Simulation summary

## Ba2UNbO6 [C2/m, No. 12]
r²SCAN+U results
Vzz(Ba): 2.15 ×10²¹ V/m²
Ba-site field-gradient asymmetry parameter: 0.82
abs(CQ) for Ba: 12.2 MHz
maximum barium nuclear quadrupole resonance (NQR) frequency: 6.77 MHz
Vzz(Nb): 1.99 ×10²¹ V/m²
Nb-site field-gradient asymmetry parameter: 0.20

## CuZrP2 [P4/nmm, No. 129], at 1.5 GPa
r2SCAN meta-GGA results
relative volume variation: -1.035 %

## Ba2LaRuO6 [R-3, No. 148]
r2SCAN meta-GGA results
Vzz(Ba): 2.85 ×10²¹ V/m²
Ba-site field-gradient asymmetry parameter: 0.05
abs(CQ) for Ba: 16.3 MHz
maximum barium nuclear quadrupole resonance (NQR) frequency: 8.15 MHz
Vzz(La): 3.68 ×10²¹ V/m²
La-site field-gradient asymmetry parameter: 0.01

## Ca2AgAl7 [P-4m2], Li substituting for Ag, 1 in 4
DFT (PBEsol) results
energy of substitution: 0.37 eV

## Ba2NiAuAs2 [P-6m2]
r²SCAN+rVV10 results
CIE 1976 lightness: 66
CIELAB a*: 1
CIELAB b*: 8
metric chroma C*ab: 8

## K2Cd(SeO3)2 [R-3m, No. 166], hydrogen at an interstitial site (H_i), in the growth that favours it most
r²SCAN with HSE06 band edges results
remark: further charges may be stable
formation energy with the Fermi level at midgap: 1.34 eV

## Ca4AgTe5 [P3m1, No. 156]
r2SCAN meta-GGA results
net spin moment: 0.00 μB/atom

## Sc2HfRh9 [P4/mmm, No. 123]
r2SCAN meta-GGA results
PDOS(EF) of scandium 3d orbitals per eV per atom of Sc: 0.50
PDOS(EF) of hafnium 5d orbitals per eV per atom of Hf: 0.50
PDOS(EF) of rhodium 4d orbitals per eV per atom of Rh: 0.84

## C6H6IP [P21/m, No. 11], at 1 GPa
HSE06+D3 results
volume: 12.5 Å³ per atom

## TiNb11 [Cmmm], -3% uniaxial strain along [100], other dimensions held
r2SCAN meta-GGA results
electronic DOS in a window of about ±0.4 eV centered on the Fermi energy: 1.361 states/eV per atom

## HoNi2Ge2(101) surface [I4/mmm, No. 139], half a plane of Ho termination above Ni
r2SCAN meta-GGA results
outward displacement of the outermost Ho atoms relative to the slab centre: -0.40 Å

## Sr2Ag4Ga3Sn [P-4m2, No. 115]
r2SCAN meta-GGA results
heat of formation: -0.32 eV atom⁻¹

## glassy AsSbSe (atomic ratio As:Sb:Se = 31:31:38)
r²SCAN+rVV10 results
remark: a learned potential made the glass
volumetric mass density: 5.187 g cm⁻³
elastic modulus (E): 21.327 GPa
mean coordination number: 2.693
average distance between bonded atoms: 2.606 Å
formation energy: -0.046 eV atom⁻¹

## GaSb (gallium antimonide) [I-4m2, No. 119], (100) slab, 5.5 Å film
HSE06 hybrid DFT results
theoretical band gap: 0.00 eV
lab value: bulk GaSb (F-43m): band gap = 0.67 eV

## wurtzite CdSe [P63mc], -1.5% biaxial strain in the (0001) plane, other dimensions held
PET-OMat-S (machine-learned potential) results
energy difference ΔE with respect to the unstrained lattice: 4.561 meV atom⁻¹
mean biaxial stress (tension positive): -1.671 GPa

## C4H5N3O2 [P1, No. 1], at 4 GPa
PBEsol+D3(BJ) results
orientationally averaged effective hole mass (harmonic average): 1.433 m0

## Na2NiSe2 [Cmc21, No. 36]
r2SCAN meta-GGA results
hole effective mass along [100]: 2.1 m0
c-axis hole mass mh,c: 2.5 m0
b-axis hole effective mass: 3.4 m0

## NbWTe5 [P21/m, No. 11]
HSE06 hybrid DFT results
theoretical band gap: 0.00 eV

## BiZnIn2O6 [R3, No. 146]
HSE06 hybrid DFT results
maximum magnitude of the atomic-sphere moment μ(O): 0.17 μ_B
maximum magnitude of the atomic-sphere moment μ(Bi): 0.11 μ_B

## Ba6S5Te [C2/m, No. 12], bismuth atom occupying a tellurium lattice site (BiTe), 1 in 4
HSE06 hybrid DFT results
lattice parameter along the a axis: 8.016 Å
length of lattice vector b: 13.88 Å
c: 7.963 Å
doped-site bond distance d_avg, averaged over the 6 nearest neighbours: 3.441 Å
ΔV_atom/V_atom: 0.344 %

## K3Pu3SnSe8 [R-3m, No. 166]
HSE06 hybrid DFT results
theoretical band gap: 0.10 eV

## Ba2ZnBiAs [P21/m]
HSE06 + spin-orbit coupling results
300 K undoped thermopower along the axis of third-highest σ: 161 μV/K
600 K undoped thermopower along the axis of third-highest σ: 29 μV/K
900 K undoped thermopower along the axis of third-highest σ: -43 μV/K

## WC-type zirconium monotelluride, +1.5% uniaxial strain along [11-20]
HSE06 hybrid DFT results
volume: 23.9 Å³ per atom
lab value: unstrained ZrTe (P-6m2): volume = 23.68 Å³/atom (diffraction)

## ZrFe2B2 [I4/mmm]
r2SCAN meta-GGA results
CIE 1976 lightness: 78
CIELAB a*: 1
CIELAB b*: 2
metric chroma C*ab: 2